Calculated properties

We ran r2SCAN on Sr2Pb (Fm-3m) and found that its lowest optical phonon at the zone centre (negative if imaginary) is 90.71 cm⁻¹, its mean linear thermal expansion coefficient at 300 K is 15.70 10⁻⁶/K, its mean Grüneisen parameter at 300 K is 1.271, its heat capacity at constant pressure at 300 K is 75.09 J/(mol K) and its entropy at 298.15 K is 149.49 J/(mol K).
We ran PET-OMAD-S (machine-learned potential) on Al3GaPAs3 (R3m) and found that its lowest optical phonon at the zone centre (negative if imaginary) is 54.58 cm⁻¹, its mean linear thermal expansion coefficient at 300 K is 4.314 10⁻⁶/K, its thermal expansion coefficient across the c axis at 300 K is 4.611 10⁻⁶/K, its thermal expansion coefficient along the c axis at 300 K is 3.718 10⁻⁶/K, its mean Grüneisen parameter at 300 K is 0.544 and its heat capacity at constant pressure at 300 K is 177.28 J/(mol K).
We ran PET-OMAD-S (machine-learned potential) on NbPt (P4/mmm) and found that its lowest optical phonon at the zone centre (negative if imaginary) is 134.1 cm⁻¹, its mean linear thermal expansion coefficient at 300 K is 10.42 10⁻⁶/K, its thermal expansion coefficient across the c axis at 300 K is 10.82 10⁻⁶/K, its thermal expansion coefficient along the c axis at 300 K is 9.605 10⁻⁶/K, its mean Grüneisen parameter at 300 K is 2.731 and its heat capacity at constant pressure at 300 K is 48.92 J/(mol K).
We ran PET-OMAD-S (machine-learned potential) on CoGaSn (F-43m) and found that its lowest optical phonon at the zone centre (negative if imaginary) is 160.5 cm⁻¹, its mean linear thermal expansion coefficient at 300 K is 13.23 10⁻⁶/K, its mean Grüneisen parameter at 300 K is 1.858, its heat capacity at constant pressure at 300 K is 72.87 J/(mol K) and its entropy at 298.15 K is 106.53 J/(mol K).
When MgPd2Ga (Fm-3m) is calculated with PET-OMAD-S (machine-learned potential), the lowest optical phonon at the zone centre (negative if imaginary) is 116.4 cm⁻¹, the mean linear thermal expansion coefficient at 300 K is 17.44 10⁻⁶/K, the mean Grüneisen parameter at 300 K is 2.499, the heat capacity at constant pressure at 300 K is 97.88 J/(mol K) and the entropy at 298.15 K is 144.60 J/(mol K).
We ran r2SCAN on Sc2RuIr (P4/mmm) and found that its lowest optical phonon at the zone centre (negative if imaginary) is 133.7 cm⁻¹, its mean linear thermal expansion coefficient at 300 K is 7.976 10⁻⁶/K, its thermal expansion coefficient across the c axis at 300 K is 7.806 10⁻⁶/K, its thermal expansion coefficient along the c axis at 300 K is 8.314 10⁻⁶/K, its mean Grüneisen parameter at 300 K is 1.684 and its heat capacity at constant pressure at 300 K is 95.08 J/(mol K).
When LaSi2NbO8 (I-4m2) is calculated with r2SCAN, the lowest optical phonon at the zone centre (negative if imaginary) is 92.46 cm⁻¹, the mean linear thermal expansion coefficient at 300 K is 3.050 10⁻⁶/K, the mean Grüneisen parameter at 300 K is 0.704, the heat capacity at constant pressure at 300 K is 206.2 J/(mol K) and the entropy at 298.15 K is 192.7 J/(mol K).
We ran PBEsol on Na2CdPb (F-43m) and found that its lowest optical phonon at the zone centre (negative if imaginary) is 81.58 cm⁻¹, its mean linear thermal expansion coefficient at 300 K is 35.06 10⁻⁶/K, its mean Grüneisen parameter at 300 K is 1.795, its heat capacity at constant pressure at 300 K is 103.44 J/(mol K) and its entropy at 298.15 K is 186.88 J/(mol K).
We ran r2SCAN on TiRu2Ge (Fm-3m) and found that its lowest optical phonon at the zone centre (negative if imaginary) is 204.3 cm⁻¹, its mean linear thermal expansion coefficient at 300 K is 7.021 10⁻⁶/K, its mean Grüneisen parameter at 300 K is 1.914, its heat capacity at constant pressure at 300 K is 92.48 J/(mol K) and its entropy at 298.15 K is 107.12 J/(mol K).
When HfSn3O8 (C2/m) is calculated with r2SCAN, the lowest optical phonon at the zone centre (negative if imaginary) is 100.7 cm⁻¹, the mean linear thermal expansion coefficient at 300 K is 3.117 10⁻⁶/K, the mean Grüneisen parameter at 300 K is 0.781, the heat capacity at constant pressure at 300 K is 223.9 J/(mol K) and the entropy at 298.15 K is 214.0 J/(mol K).
Experimentally, FeAl2 (phase not stated) has a linear thermal expansion coefficient of 11.2 10⁻⁶/K (293 K). When MoSi2-type FeAl2 (I4/mmm) is calculated with PBEsol, the lowest optical phonon at the zone centre (negative if imaginary) is 266.4 cm⁻¹, the mean linear thermal expansion coefficient at 300 K is 9.396 10⁻⁶/K, the thermal expansion coefficient across the c axis at 300 K is 8.596 10⁻⁶/K, the thermal expansion coefficient along the c axis at 300 K is 11.00 10⁻⁶/K, the mean Grüneisen parameter at 300 K is 1.578 and the heat capacity at constant pressure at 300 K is 64.02 J/(mol K).
We ran r2SCAN on AlBN2 (Pmc21) and found that its lowest optical phonon at the zone centre (negative if imaginary) is 264.4 cm⁻¹, its mean linear thermal expansion coefficient at 300 K is 3.394 10⁻⁶/K, its mean Grüneisen parameter at 300 K is 1.072, its heat capacity at constant pressure at 300 K is 50.52 J/(mol K) and its entropy at 298.15 K is 29.468 J/(mol K).
When Sr3SSe2 (P-3m1) is calculated with r2SCAN, the lowest optical phonon at the zone centre (negative if imaginary) is 79.78 cm⁻¹, the mean linear thermal expansion coefficient at 300 K is 13.56 10⁻⁶/K, the thermal expansion coefficient across the c axis at 300 K is 13.59 10⁻⁶/K, the thermal expansion coefficient along the c axis at 300 K is 13.52 10⁻⁶/K, the mean Grüneisen parameter at 300 K is 1.431 and the heat capacity at constant pressure at 300 K is 146.88 J/(mol K).
We ran PBEsol on ordered Ga0.25Al0.75As (Cm) and found that its lowest optical phonon at the zone centre (negative if imaginary) is 61.52 cm⁻¹, its mean linear thermal expansion coefficient at 300 K is 3.687 10⁻⁶/K, its mean Grüneisen parameter at 300 K is 0.486, its heat capacity at constant pressure at 300 K is 44.82 J/(mol K) and its entropy at 298.15 K is 58.80 J/(mol K).
We ran r2SCAN on Sr3SeTe2 (P-3m1) and found that its lowest optical phonon at the zone centre (negative if imaginary) is 66.05 cm⁻¹, its mean linear thermal expansion coefficient at 300 K is 14.68 10⁻⁶/K, its thermal expansion coefficient across the c axis at 300 K is 15.00 10⁻⁶/K, its thermal expansion coefficient along the c axis at 300 K is 14.05 10⁻⁶/K, its mean Grüneisen parameter at 300 K is 1.454 and its heat capacity at constant pressure at 300 K is 149.28 J/(mol K).
In the lab, FeAsS (P21/c) at ambient pressure shows a linear thermal expansion coefficient of 10.3 10⁻⁶/K (300 to 673 K, in situ synchrotron X-ray diffraction) and a heat capacity of 68.43 J/(mol K) (298.15 K, calorimetry from 5 K to above 600 K). In the lab, FeAsS (arsenopyrite, P21/c) at ambient pressure shows a standard entropy of 68.5 J/(mol K) (298 K). When arsenopyrite (FeAsS) (at 4.5 GPa) is calculated with r2SCAN, the lowest optical phonon at the zone centre (negative if imaginary) is 151.1 cm⁻¹, the mean linear thermal expansion coefficient at 300 K is 6.545 10⁻⁶/K, the mean Grüneisen parameter at 300 K is 1.360, the heat capacity at constant pressure at 300 K is 63.21 J/(mol K) and the entropy at 298.15 K is 59.25 J/(mol K).
We ran r2SCAN on TaRhPt2 (P4/mmm) and found that its lowest optical phonon at the zone centre (negative if imaginary) is 88.81 cm⁻¹, its mean linear thermal expansion coefficient at 300 K is 8.406 10⁻⁶/K, its mean Grüneisen parameter at 300 K is 2.756, its heat capacity at constant pressure at 300 K is 99.16 J/(mol K) and its entropy at 298.15 K is 152.60 J/(mol K).
We ran PET-OMAD-S (machine-learned potential) on Mg2AsN3 (Cmc21) and found that its lowest optical phonon at the zone centre (negative if imaginary) is 173.4 cm⁻¹, its mean linear thermal expansion coefficient at 300 K is 4.197 10⁻⁶/K, its mean Grüneisen parameter at 300 K is 0.694, its heat capacity at constant pressure at 300 K is 105.66 J/(mol K) and its entropy at 298.15 K is 89.40 J/(mol K).
When W2IrRh (Cmmm) is calculated with PET-OMAD-S (machine-learned potential), the lowest optical phonon at the zone centre (negative if imaginary) is 73.45 cm⁻¹, the mean linear thermal expansion coefficient at 300 K is 5.774 10⁻⁶/K, the mean Grüneisen parameter at 300 K is 1.930, the heat capacity at constant pressure at 300 K is 96.52 J/(mol K) and the entropy at 298.15 K is 140.80 J/(mol K).
We ran r2SCAN on MgAg2SnS4 (I-4) and found that its lowest optical phonon at the zone centre (negative if imaginary) is 31.08 cm⁻¹, its mean linear thermal expansion coefficient at 300 K is 4.720 10⁻⁶/K, its mean Grüneisen parameter at 300 K is 0.508, its heat capacity at constant pressure at 300 K is 183.04 J/(mol K) and its entropy at 298.15 K is 284.24 J/(mol K).
Experiment gives Cu3SbS4 (I-42m) a standard entropy of 298 J/(mol K) (298 K, EMF). When Cu3SbS4 (P-43m) is calculated with PBEsol, the lowest optical phonon at the zone centre (negative if imaginary) is 73.04 cm⁻¹, the mean linear thermal expansion coefficient at 300 K is 7.932 10⁻⁶/K, the mean Grüneisen parameter at 300 K is 0.962, the heat capacity at constant pressure at 300 K is 186.48 J/(mol K) and the entropy at 298.15 K is 264.72 J/(mol K).
We ran r2SCAN on TaCo2Al (P4/mmm) and found that its lowest optical phonon at the zone centre (negative if imaginary) is 144.0 cm⁻¹, its mean linear thermal expansion coefficient at 300 K is 8.261 10⁻⁶/K, its mean Grüneisen parameter at 300 K is 1.791, its heat capacity at constant pressure at 300 K is 92.72 J/(mol K) and its entropy at 298.15 K is 110.20 J/(mol K).
In the lab, NiP2 (Pa-3) shows a heat capacity of 66.96 J/(mol K) (cubic pyrite type, ceramic, 303.64 K, calorimetry with 4He cooling). In the lab, NiP2 (C2/c) shows a standard entropy of 73.3 J/(mol K) (298 K). We ran PET-OMAD-S (machine-learned potential) on cubic NiP2 and found that its lowest optical phonon at the zone centre (negative if imaginary) is 147.0 cm⁻¹, its mean linear thermal expansion coefficient at 300 K is 8.634 10⁻⁶/K, its mean Grüneisen parameter at 300 K is 1.579, its heat capacity at constant pressure at 300 K is 63.51 J/(mol K) and its entropy at 298.15 K is 59.94 J/(mol K).
We ran r2SCAN on antiperovskite La3InO and found that its lowest optical phonon at the zone centre (negative if imaginary) is 87.10 cm⁻¹, its mean linear thermal expansion coefficient at 300 K is 10.22 10⁻⁶/K, its mean Grüneisen parameter at 300 K is 1.412, its heat capacity at constant pressure at 300 K is 122.30 J/(mol K) and its entropy at 298.15 K is 204.60 J/(mol K).
When MgTaRuIr (F-43m) is calculated with r2SCAN, the lowest optical phonon at the zone centre (negative if imaginary) is 156.2 cm⁻¹, the mean linear thermal expansion coefficient at 300 K is 6.157 10⁻⁶/K, the mean Grüneisen parameter at 300 K is 1.733, the heat capacity at constant pressure at 300 K is 92.24 J/(mol K) and the entropy at 298.15 K is 116.08 J/(mol K).
When Hf2C (Fd-3m) is calculated with PBEsol, the lowest optical phonon at the zone centre (negative if imaginary) is 127.1 cm⁻¹, the mean linear thermal expansion coefficient at 300 K is 4.459 10⁻⁶/K, the mean Grüneisen parameter at 300 K is 0.983, the heat capacity at constant pressure at 300 K is 61.98 J/(mol K) and the entropy at 298.15 K is 79.38 J/(mol K).
When chalcopyrite BeGeN2 is calculated with r2SCAN, the lowest optical phonon at the zone centre (negative if imaginary) is 267.3 cm⁻¹, the mean linear thermal expansion coefficient at 300 K is 3.686 10⁻⁶/K, the mean Grüneisen parameter at 300 K is 0.868, the heat capacity at constant pressure at 300 K is 58.76 J/(mol K) and the entropy at 298.15 K is 41.20 J/(mol K).
When AsB3O6 (C2) is calculated with r2SCAN, the lowest optical phonon at the zone centre (negative if imaginary) is 111.8 cm⁻¹, the mean linear thermal expansion coefficient at 300 K is 8.310 10⁻⁶/K, the mean Grüneisen parameter at 300 K is 0.472, the heat capacity at constant pressure at 300 K is 138.3 J/(mol K) and the entropy at 298.15 K is 131.7 J/(mol K).
When Sc2WB6 (P6/mmm) is calculated with PET-OMAD-S (machine-learned potential), the lowest optical phonon at the zone centre (negative if imaginary) is 210.5 cm⁻¹, the mean linear thermal expansion coefficient at 300 K is 7.677 10⁻⁶/K, the mean Grüneisen parameter at 300 K is 1.763, the heat capacity at constant pressure at 300 K is 143.73 J/(mol K) and the entropy at 298.15 K is 107.64 J/(mol K).
When NbSe4 (P4/mcc) is calculated with PBEsol, the lowest optical phonon at the zone centre (negative if imaginary) is 93.33 cm⁻¹, the mean linear thermal expansion coefficient at 300 K is 11.95 10⁻⁶/K, the mean Grüneisen parameter at 300 K is 1.113, the heat capacity at constant pressure at 300 K is 120.45 J/(mol K) and the entropy at 298.15 K is 174.60 J/(mol K).
We ran PBEsol on ordered Ga0.5Al0.5As (P2/m) and found that its lowest optical phonon at the zone centre (negative if imaginary) is 48.09 cm⁻¹, its mean linear thermal expansion coefficient at 300 K is 5.589 10⁻⁶/K, its mean Grüneisen parameter at 300 K is 0.671, its heat capacity at constant pressure at 300 K is 45.76 J/(mol K) and its entropy at 298.15 K is 62.04 J/(mol K).
We ran PET-OMAD-S (machine-learned potential) on TaMoAs2 (Imm2) and found that its lowest optical phonon at the zone centre (negative if imaginary) is 122.2 cm⁻¹, its mean linear thermal expansion coefficient at 300 K is 7.106 10⁻⁶/K, its mean Grüneisen parameter at 300 K is 1.649, its heat capacity at constant pressure at 300 K is 93.36 J/(mol K) and its entropy at 298.15 K is 120.76 J/(mol K).